Simulation summary

compound & symmetry & functional & result & experiment \\
\hline
ScAlO3 & R3c & PET-OMAD-S (machine-learned potential) & mean linear thermal expansion coefficient at 300 K 5.439 10⁻⁶/K; mean Grüneisen parameter at 300 K 0.952; heat capacity at constant pressure at 300 K 89.75 J/(mol K); entropy at 298.15 K 70.00 J/(mol K) & ScAlO3 (Pnma): linear thermal expansion coefficient 9 10⁻⁶/K (283 to 1373 K, high-temperature X-ray powder diffraction) \\
Ti8Nb2Rh & C2/m & r2SCAN meta-GGA & energy above hull 39 meV/atom; cohesive energy 5.21 eV/atom; states at Fermi level 1.01 per eV per atom; unenhanced Sommerfeld coefficient 26.2 mJ/(mol K²); density 6.01 g/cm³ & - \\
CdZnS2 & P-4m2 & r2SCAN meta-GGA & vibrational entropy (50 K) 18.4 J/(mol K); vibrational entropy (100 K) 47.6 J/(mol K); vibrational entropy (200 K) 96.4 J/(mol K); vibrational entropy (298 K) 131.2 J/(mol K); vibrational entropy (600 K) 198.0 J/(mol K); vibrational entropy (1000 K) 248.0 J/(mol K) & - \\
Ba2CaCu3O6 & P4/mmm & r2SCAN meta-GGA & energy above hull 26 meV/atom; cohesive energy 4.79 eV/atom; states at Fermi level 0.43 per eV per atom; unenhanced Sommerfeld coefficient 12.4 mJ/(mol K²); density 5.63 g/cm³ & - \\
La4AlTe3 & P2/c & r2SCAN+rVV10 & energy above hull 37 meV/atom; cohesive energy 4.98 eV/atom; states at Fermi level 0.39 per eV per atom; unenhanced Sommerfeld coefficient 7.44 mJ/(mol K²); density 5.92 g/cm³; formation energy with spin-orbit coupling -1.457 eV/atom & - \\
CaTi2Ir2 & I4/mmm & PBEsol+DMFT & electronic heat capacity coefficient γ 11.360 mJ/(mol K²) & - \\
TiFe2Ni & P4/mmm & r2SCAN meta-GGA & energy above hull 116 meV/atom; cohesive energy 4.82 eV/atom; states at Fermi level 0.81 per eV per atom; unenhanced Sommerfeld coefficient 7.64 mJ/(mol K²); density 7.43 g/cm³ & - \\
LaRh6Ge3Sb & P-6m2 & r2SCAN meta-GGA & energy above hull 21 meV/atom; cohesive energy 5.35 eV/atom; states at Fermi level 0.40 per eV per atom; unenhanced Sommerfeld coefficient 10.4 mJ/(mol K²); density 10.04 g/cm³; formation energy with spin-orbit coupling -0.729 eV/atom & - \\